LDA gives C1 Ca1 N2 (C2/m, No. 12) a volume of 13.7 Å³ per atom. Measurements on C1 Ca1 N2 (R-3m) find a volume of 14.54 Å³/atom (diffraction).

PBE predicts that Ga3 H1 Ti3 W2 (P63/mcm, No. 193) has a magnetic moment of 0.00 μB per atom.

r2SCAN+rVV10 predicts that Bi1 Li1 O2 (P21/m, No. 11) has an electron effective mass of 0.37 electron masses.

a learned potential, quasi-harmonic to first order, on a structure that the potential relaxed and DFT didn't gives LuPdBC (P4/nmm) a thermal expansion along c at 300 K by a learned potential of 4.6 10⁻⁶/K.

HSE06 gives Sc2GaN3 (P-3m1) (on the lattice of Sc2InN3) a calculated smallest direct gap of 3.184 eV.

r2SCAN+rVV10 predicts that Ag1 Bi2 Cl1 Se3 (P21/m, No. 11) has a density of 7.45 g/cm³, an energy above competing phases of -4 meV/atom and a cohesive energy of 3.07 eV/atom.

r2SCAN predicts that F10 Lu2 Zr1 (Pmma, No. 51) has a volume of 18.1 Å³ per atom.

G₀W₀@r2SCAN, before the exciton gives B1 Li1 O4 Si1 (I-4, No. 82) a calculated band gap by G0W0, before the exciton of 10.28 eV.

PBE predicts that 3R-Ta2CS2 (R-3m) has a formation energy of -0.91 eV per atom.

r2SCAN gives Lu2Sn2O7 (Fd-3m) a density of 8.50 g/cm³, an energy above competing phases of -18 meV/atom and a cohesive energy of 5.98 eV/atom.

r2SCAN+U predicts that Cu1 F6 Na1 Ni1 (P-31c, No. 163) has a volume of 12.2 Å³ per atom.

r2SCAN+rVV10 gives Na2SrSbH (Pmma) a density of 3.58 g/cm³, an energy above competing phases of 43 meV/atom and a cohesive energy of 2.56 eV/atom.

HSE06 defect energies in mass action gives 4H-SiC with aluminum doping of 10^20.2 cm⁻³ for a growth temperature of 2200 °C and an anion share of 1 a log10 of the holes per cm³ of 19.21, a log10 of the solubility per cm³ of 20.30 and a supersaturation of -0.0959 eV.

r2SCAN gives Ag1 Sc1 Se3 Zn1 (R3m, No. 160) a magnetic moment of 0.00 μB per atom.

HSE06 predicts that Au1 Br2 Cl1 Rb1 (C2/m, No. 12) has a calculated band gap of 0.76 eV.

PBE predicts that ordered Si0.5Ge0.5 (P-3m1, No. 164) (uniaxial strain ∥ [0001]: +3.6%) (remark: doubtful: the gap is so narrow that the bands may be crossed or inverted) has a calculated band gap of 0.04 eV. Experiment gives Si0.5Ge0.5 (alloy, amorphous) an optical gap of 1.43 eV (film, hydrogenated a-Si,Ge:H, about 50 at.% Ge, magnetron sputtered, Tauc plot).